Calculated properties

1. Ca(NH3BH3)2(BH4)2 [Aea2]: r2SCAN+rVV10 valence band DOS mass 3.3 mₑ, effective density of states at the valence band edge at 300 K 1.5e+20 cm^-3, ΔE(VB1–VB2) 0.00 eV
2. Ca2CuZn4Ga3 [P-4m2]: DFT (r2SCAN) intensity reflection coefficient at 450 nm 54 %, intensity reflection coefficient at 550 nm 60 %, intensity reflection coefficient at 633 nm 60 %, intensity reflection coefficient at 650 nm 62 %
3. F-43m SiGe(110) on top of Fd-3m Si(110): r2SCAN+rVV10 ideal work of separation 3.48 J m-2, minimum distance across the interface d_min 2.35 Å, interface dipole 0.0670 eV
4. La3AgAl3Ge2 [P-62m]: DFT (r2SCAN) C11 80.8 GPa, C12 67.1 GPa, C13 52.8 GPa, C33 144 GPa, C44 66.4 GPa
5. IrInH6 [C2]: r2SCAN+rVV10 energy above the convex hull 0.0 meV atom⁻¹, cohesive energy 3.12 eV/atom, ρ_calc 6.37 g cm⁻³, heat of formation with spin-orbit effects included -0.090 eV/atom
6. glassy (ZrO2)0.675(Al2O3)0.199(Y2O3)0.126: r2SCAN+rVV10 (remark: a learned potential made the glass; this method failed its lab check; its conductivities tend to be low) 100 K thermal conductivity by the Allen-Feldman (AF) method 0.466 W m⁻¹ K⁻¹, 150 K thermal conductivity by the Allen-Feldman (AF) method 0.674 W m⁻¹ K⁻¹, 200 K thermal conductivity by the Allen-Feldman (AF) method 0.826 W m⁻¹ K⁻¹, 250 K thermal conductivity by the Allen-Feldman (AF) method 0.935 W m⁻¹ K⁻¹, 400 K thermal conductivity by the Allen-Feldman (AF) method 1.11 W m⁻¹ K⁻¹, 500 K thermal conductivity by the Allen-Feldman (AF) method 1.16 W m⁻¹ K⁻¹
7. vanadium oxyphosphate (VPO5), neutral vanadium-on-P antisite defect in a sheet, 28-atom cell: hybrid DFT (HSE06) vertical distance between the top and bottom atoms 2.097 Å, mean radial shift ⟨Δr⟩ of the defect's first neighbours (negative if inward) 0.155 Å, largest displacement of a host atom 0.158 Å
8. BaAu2In2 [Pnma]: DFT (r2SCAN) Ba 5d contribution to N(E_F) in states per eV per Ba atom 0.65, Au 5d contribution to N(E_F) in states per eV per Au atom 0.096, In 5s contribution to N(E_F) in states per eV per In atom 0.066, In 5p contribution to N(E_F) in states per eV per In atom 0.73
9. NiMnNp2S5 [Cmc21]: DFT (r2SCAN) formation energy per atom -1.52 eV/atom
10. Pt6AgB3 [Cm]: DFT (r2SCAN) D(E_F) 0.32 per eV per atom
11. ordered CdSe0.25S0.75 [Pmn21]: r2SCAN + SOC intrinsic Seebeck coefficient at 900 K -642 μV/K
12. CsRhNpS3 [P21/m]: r2SCAN+rVV10 density of states at the Fermi energy including spin-orbit interaction 0.43 per eV per atom
13. fluorite-type SrCl2 [Fm-3m]: rVV10 cell volume per atom 28.4 Å^3/atom; vs expt.: volume 28.23 Å³/atom (diffraction)
14. MgCN2 [R-3m], electrons: HSE06 + SOC thermopower S with 1e+18 carriers/cm³ at 900 K -728 μV/K, thermopower S with 1e+19 carriers/cm³ at 900 K -530 μV/K, thermopower S with 1e+20 carriers/cm³ at 900 K -333 μV/K, thermopower S with 1e+21 carriers/cm³ at 900 K -152 μV/K
15. monoclinic perovskite bismuth scandium oxide: r2SCAN with the gap of HSE06, with independent particles film k at 365 nm 0.00, 365 nm refractive index (RI) of the film 2.51
16. LiHo3Ge2O8F2 [C2/c], Mg on Li's site: hybrid DFT (HSE06) (remark: 4f levels left out) (+/−) CTL above the VBM 5.03 eV, (+/−) CTL below the CBM 1.15 eV
17. AuInSe2 [I-42m], negative charge carriers (e⁻): r2SCAN + SOC maximum power factor per unit relaxation time (PF/τ) for Seebeck magnitudes ≥ 100 μV/K at 300 K 2.7 ×10¹⁰ W/(m K² s)
18. C7H6ClN3 [P21/c]: r2SCAN+rVV10 shortest C–H bond length 1.08 Å, shortest N–N distance 1.29 Å, shortest C–N bond length 1.36 Å, shortest C–Cl bond length 1.82 Å
19. AlxGa1−xN (x = 0.375)/AlxGa1−xN (x = 0.25) heterojunction (substrate: Al0.875Ga0.125N(0001)): HSE06 + SOC (remark: this method failed a lab check: barrier for holes) barrier height for holes going from Al0.375Ga0.625N to Al0.25Ga0.75N -0.115 eV
20. La2Au6Al3 [R-3c]: DFT (r2SCAN) L* value 78, a* coordinate in CIELAB color space -1, b* 5, C*_ab 6
21. TiCu4 [Pnma]: DFT (r2SCAN) principal component of the electric field gradient at the titanium site 0.88 ×10²¹ V/m², Ti-site field-gradient asymmetry parameter 0.04, magnitude of C_Q(Ti) 5.24 MHz, highest NQR transition frequency for Ti 1.12 MHz
22. Ba6Te2Se3S [C2/m], at 300 K: r2SCAN+rVV10 third-order anharmonic force in classically sampled thermal configurations as a percent of the harmonic force 19, percentage contribution of four-phonon processes to the scattering of heat-carrying phonons 10, coherences' conductivity κ_C as a percentage of total lattice thermal conductivity 6
23. Mn2TiSe6 [C2/m]: r2SCAN+rVV10 C46 15.6 GPa
24. Ba2Au4Ge3Si [P-4m2]: DFT (r2SCAN) Ba 5d contribution to N(E_F) in states per eV per Ba atom 0.42, Au 5d contribution to N(E_F) in states per eV per Au atom 0.13, Ge 4s contribution to N(E_F) in states per eV per Ge atom 0.053, Ge 4p contribution to N(E_F) in states per eV per Ge atom 0.55, Si 3p contribution to N(E_F) in states per eV per Si atom 0.44
25. Sc3Ga5O12 [Ia-3d]: hybrid DFT (HSE06) static dielectric constant 22.8
26. Nb2SiSb3 [P-4m2]: hybrid DFT (HSE06) average DOS within approximately ±0.2 eV of the Fermi level 0.246 states/eV per atom
27. Fe2GeO5 [Pmc21]: hybrid DFT (HSE06) cell volume per atom 14.3 Å^3/atom
28. Sr3CaHf4O12 [Pm], negative charge carriers (e⁻): r2SCAN + SOC (PF/τ)_max (300 K) 7.4 ×10¹⁰ W/(m K² s), (PF/τ)_max (600 K) 28 ×10¹⁰ W/(m K² s), (PF/τ)_max (900 K) 53 ×10¹⁰ W/(m K² s)
29. TiAgGa2 [P4/mmm], on the lattice of ZrAgGa2: DFT (r2SCAN) (remark: without LO-TO splitting) top zone-centre optical mode 204 cm⁻¹
30. Ca2C4N4Se3S [P1]: hybrid DFT (HSE06) average nearest-neighbor distance for selenium atoms 1.776 Å
31. Pnma Cr3C2(100) on P63/mmc MoSe2(0001): r2SCAN+rVV10 minimum distance across the interface d_min 2.31 Å, interface dipole -0.13 eV
32. SrAg2SnSe2S2 [C2]: r2SCAN+rVV10 and r2SCAN (remark: signs depend on the cell's orientation) d34 coefficient 1.1 pC/N, d36 coefficient -8.0 pC/N